At the r2SCAN meta-GGA level, CaCrSi2O6 (C2/c) shows a largest atomic moment of 3.12 μB, a magnetisation of 0.00 T and a lead of parallel spins over the best other order of -28 meV per magnetic atom. According to PET-OMAD-S (machine-learned potential), arsenopyrite (iron arsenide sulfide) (P = 4.5 GPa) (remark: without LO-TO splitting) has a highest zone-center phonon of 481 cm⁻¹. According to r2SCAN+rVV10, Mg2SiO4(100) on a WSe2(0001) substrate has a work of separation of 0.450 J/m², a shortest distance across of 2.69 Å and an interface dipole of 0.0528 eV. At the r2SCAN meta-GGA level, Mg2PtAg (Pmmm) shows a lowest optical phonon at the zone centre (negative if imaginary) of 88.13 cm⁻¹. At the r2SCAN+rVV10 level, Li2PaSnCl8 (P-1) shows a magnetisation of 0.036 T. According to r2SCAN+rVV10, SrLaAsTe (R3m) (T = 600 K) has a lattice thermal conductivity within one 100 nm grain (a) of 2.6 W/(m K), a lattice thermal conductivity within one 100 nm grain (b) of 2.6 W/(m K) and a lattice thermal conductivity within one 100 nm grain (c) of 2.2 W/(m K). According to optB88-vdW, Cs2Hg3I8 (Cm) has a volume of 45 Å³ per atom. Measurements on it find a volume of 45.23 Å³/atom (294 K, diffraction). According to MS-PBEl, HfIrSi5 (P4/mmm) has a density of states within about 0.2 eV of the Fermi level of 0.550 states/eV per atom. According to WC, LaYNi2 (Pm) has a density of states within about 0.4 eV of the Fermi level of 0.788 states/eV per atom. According to r2SCAN meta-GGA, the MnRhSi (100) surface (Pnma) has a surface energy of 1.8 J/m². According to r2SCAN meta-GGA, PaRu3 (Pm-3m) has a reflectance (450 nm) of 47 %, a reflectance (550 nm) of 67 %, a reflectance (633 nm) of 69 % and a reflectance (650 nm) of 69 %. At the r2SCAN+rVV10 level, CaLa2YTe4 (P2/m) shows a mean Bader charge (Ca) of 1.41 e, a mean Bader charge (La) of 1.48 e, a mean Bader charge (Y) of 1.70 e and a mean Bader charge (Te) of -1.52 e. According to r2SCAN meta-GGA, RuZnGe4 (I4/mcm) has a field gradient Vzz (Zn) of -8.41 ×10²¹ V/m², a field gradient's asymmetry (Zn) of 0.00, a quadrupole coupling size (Zn) of 24.8 MHz, a highest NQR line (Zn) of 7.44 MHz, a field gradient Vzz (Ge) of 4.84 ×10²¹ V/m² and a field gradient's asymmetry (Ge) of 0.67. According to HSE06 hybrid DFT, In3N2As (I-4m2) has a calculated band gap of 0.0 eV. At the r2SCAN meta-GGA level, Ba3Mg7Sn4 (C2/m) shows a resistivity times mean free path along worst axis of 75.4 ×10⁻¹⁶ Ω m². At the HSE06 hybrid DFT level, RaPbSe2 (Pmm2) shows a calculated least direct gap of 1.63 eV, a calculated band gap with spin-orbit coupling of 0.92 eV and a calculated least direct gap with spin-orbit coupling of 0.92 eV. At the rVV10 level, a 2D slab of Hf2SeTe3 (Pm) (layer number N = 1) shows a cleavage energy of 0.4 J/m². According to r2SCAN+D3(BJ), Ga2Te2ClBr (P-1) (P-1-type order, 100% pairs of dissimilar atoms) has a volume of 32 Å³ per atom. According to r2SCAN meta-GGA, a (110)-oriented surface of Li2SnF6 (lithium hexafluorostannate) (P42/mnm) (terminated by F (out of 3 F) over 2 F (out of 3 F) and Li4Sn2F6) has an outer atoms move out from slab middle (F) of 0.01 Å. According to r2SCAN meta-GGA, α-elemental boron (R-3m) has a calculated band gap of 1.6 eV. Experiment gives B (phase not stated) a band gap of 1.55 eV (298 K). According to EAM (force field), Ni3CuAl2 (P3m1) (remark: doubtful: it relaxed to a cell whose proportions differ from the given one's by over 8%) has a volume of 13 Å³ per atom. According to r2SCAN+rVV10, InTe5 (Cm) has a mean Bader charge (In) of 0.76 e and a mean Bader charge (Te) of -0.15 e. At the r2SCAN meta-GGA level, the neutral point defect v_Ge in LaCu2Ge2 (I4/mmm) (Ge-rich) shows a unrelaxed formation energy of 2.43 eV and a change of net moment of 0.0 μB. According to vdW-DF2, zinc-blende magnesium monosulfide has a lattice constant a of 5.739 Å. In the lab, it shows a = 5.62 Å (zincblende). At the HSE06 hybrid DFT level, the point defect In_Sn in BiSnBS4 (P21) shows a transition level above valence band (+1/-1) of 1.01 eV and a transition level below conduction band (+1/-1) of 1.04 eV. At the HSE06 hybrid DFT level, CaSn4S5 (Immm) shows a formation energy of -0.7 eV per atom. At the r2SCAN meta-GGA level, NbCoNiIn (F-43m) shows a magnetic moment of 0.0 μB per atom. According to DFT (PBEsol), Na2Li2Cl3Br (P4/mmm) has a hole mass (harmonic mean over directions) of 1.171 m_e, a shear modulus (Hill average) of 17.14 GPa, a Young's modulus (Hill average) of 42.73 GPa, a highest zone-centre vibration of the computed cell of 234.5 cm⁻¹, a Poisson's ratio (Hill average) of 0.247 and a longitudinal speed of sound in a polycrystal of 4.510 km/s. At the rSCAN level, YCuSSe (P3m1) shows a calculated smallest direct gap of 2.042 eV. At the r2SCAN meta-GGA level, a disordered solid solution of Ti1.25Sc3.75Si3 (P63/mcm) shows a volume of 18 Å³ per atom. According to r2SCAN meta-GGA, Hf3Zn3Al (Imm2) has an interband ε2 (0.5 eV) of 48, an interband ε2 (0.75 eV) of 36, an interband ε2 (1 eV) of 27, an interband ε2 (1.25 eV) of 20, an interband ε2 (1.5 eV) of 18 and an interband ε2 (2 eV) of 14. According to r2SCAN meta-GGA, Ag6Au (R-3m) has a mean Bader basin volume (Ag) of 17.0 Å³ and a mean Bader basin volume (Au) of 20.1 Å³.